[HSE06@PBE] GaAl2N3 in P3m1, no. 156: theoretical smallest direct gap = 4.075 eV [lab value: GaAl2N3 (alloy, P63mc): band gap 4.87 eV (film, optical transmittance and reflectance)]
[r2SCAN+rVV10] OsGaAl in P4/nmm, no. 129: net magnetic moment = 0.00 μB per atom
[HSE] Li2Be(CN2)2 in Ccce, no. 68: theoretical least direct gap = 5.69 eV, density = 1.72 g/cm³, energy above competing phases = 5 meV/atom
[PET-OMat-S (machine-learned potential)] 2H-AlN, pressurized to 2 GPa: lowest optical phonon at the zone centre (negative if imaginary) = 230.1 cm⁻¹
[a learned potential, which relaxed it where DFT didn't] LaBiS3 in P21/m, no. 11: volume, as a learned potential alone relaxes it = 26.80 Å³ per atom, formation energy, as a learned potential alone relaxes it = -1.310 eV per atom, energy above rivals, as a learned potential alone relaxes it = 107 meV per atom
[r²SCAN] CaGeSe2 in R-3m, no. 166: volume = 24.6 Å³ per atom
[r²SCAN] Al3NPAs in P3m1, no. 156: shear modulus (Hill average) = 45.30 GPa, Young's modulus (Hill average) = 118.0 GPa, elastic constant C11 = 149.7 GPa, elastic constant C12 = 75.61 GPa, elastic constant C13 = 54.63 GPa, elastic constant C33 = 233.2 GPa
[r²SCAN] TaRuRhAl in P4mm: density = 11.77 g/cm³, mean distance to the nearest neighbour = 2.617 Å, lattice constant a = 3.002 Å, lattice constant c = 6.448 Å, mean distance from the Ta site to its 14 nearest neighbours = 2.880 Å
[HSE06+D3] LuSI in Pmmn, no. 59: theoretical band gap = 3.29 eV
[a learned potential, on a structure that the potential relaxed and DFT didn't] Mn2CoSb2 in Ibam, no. 72: volume by a learned potential, on a structure that it relaxed and DFT didn't = 18.61 Å³ per atom, formation energy by a learned potential, on a structure that it relaxed and DFT didn't = -0.137 eV per atom, energy above rivals by a learned potential, on a structure that it relaxed and DFT didn't = 62 meV per atom
[GGA-PBEsol] B2 MgLa, -2% strain applied along the [001] axis: density = 4.558 g/cm³, mean distance to the nearest neighbour = 3.381 Å, shortest distance from La to its first shell of neighbours = 3.381 Å, longest distance from La to its first shell of neighbours = 3.381 Å, mean transverse strain = 0.801 %
[r²SCAN] LiSiBO4 in I-4, no. 82: density = 2.77 g/cm³, energy above competing phases = -8 meV/atom, cohesive energy = 6.17 eV/atom
[WC] KZnP in P-6m2, no. 187, cell parameters taken from KZnAs: hole mass (harmonic mean over directions) = 0.206 m_e
[GGA-PBEsol] BeCdZnTe3 in P3m1: density = 5.642 g/cm³, mean distance to the nearest neighbour = 2.562 Å, lattice constant a = 4.270 Å, lattice constant c = 10.62 Å, mean distance from the Be site to its 4 nearest neighbours = 2.527 Å
[GGA-PBEsol] TiMoSiC in P63mc, no. 186: volume = 12.5 Å³ per atom
[r²SCAN] KCaFe4As4 in P4/mmm, no. 123: volume = 20.0 Å³ per atom
[GGA-PBEsol] LiZnP in F-43m, no. 216, pressurized to 4 GPa: volume = 14.5 Å³ per atom [lab value: LiZnP (F-43m) at ambient pressure: volume 16.08 Å³/atom (diffraction)]
[GGA-PBE] Ge2SiN4 in I-42d, no. 122, In_Si center, substitution level 1/4: net spin moment of the cell = 0.999 μB, largest spin moment on one atom = 0.080 μB
[r²SCAN] Na8P2Se in Immm, no. 71: density = 2.20 g/cm³, energy above competing phases = 35 meV/atom, cohesive energy = 2.28 eV/atom
[G0W0@HSE06] AgNiF3 in C2/m, no. 12, start: HSE06: band gap by G0W0 from HSE06 = 4.59 eV, least direct gap within one spin by G0W0 from HSE06 = 4.97 eV, splitting of the conduction edge between the spins by G0W0 from HSE06 = 0.00 eV, splitting of the valence edge between the spins by G0W0 from HSE06 = 0.14 eV
[r²SCAN] Li2MgTi3O8 in R-3m, no. 166: volume = 10.5 Å³ per atom
[PBE+D3(BJ)] HfSeTe in P2/m, no. 10, 2D slab, 2L: cleavage energy = 0.47 J/m²
[LDA] LiInSi in F-43m, no. 216: volume = 19.1 Å³ per atom
[HSE] BeGa2S4 in Pc: theoretical band gap = 3.81 eV
[GGA-PBEsol] antifluorite Li2Se, pressurized to 3 GPa: volume = 16.2 Å³ per atom [lab value: Li2Se (Fm-3m) at ambient pressure: volume 18.05 Å³/atom (diffraction)]
[r²SCAN] LiYGa4 in P-6m2, no. 187: net magnetic moment = 0.00 μB per atom
[r²SCAN] LiSn in P4/mmm, no. 123: volume = 20.7 Å³ per atom [lab value: LiSn (P2/m): volume 20.53 Å³/atom (diffraction)]
[PBE+D3(BJ)] CaCl2, sheet, two layers, parallel, Cl over a deeper Cl: binding energy of the two layers = 0.168 J/m²
[r²SCAN] Sc5Pt2 in C2/c: formation energy = -0.86 eV per atom
[r2SCAN, of the electrons alone, at long wavelengths] TlSCN in Pbcm, no. 57: refractive index = 2.106, birefringence = 0.245
[GGA-PBE] full-Heusler Ir2MnSi: largest atomic moment = 3.59 μB, magnetisation = 1.06 T, size of the spin polarisation at Fermi level = 84 %, lead of parallel spins over the best other order = 18 meV per magnetic atom
[r²SCAN] LiBeBN2 in P2/m, no. 10: volume = 7.2 Å³ per atom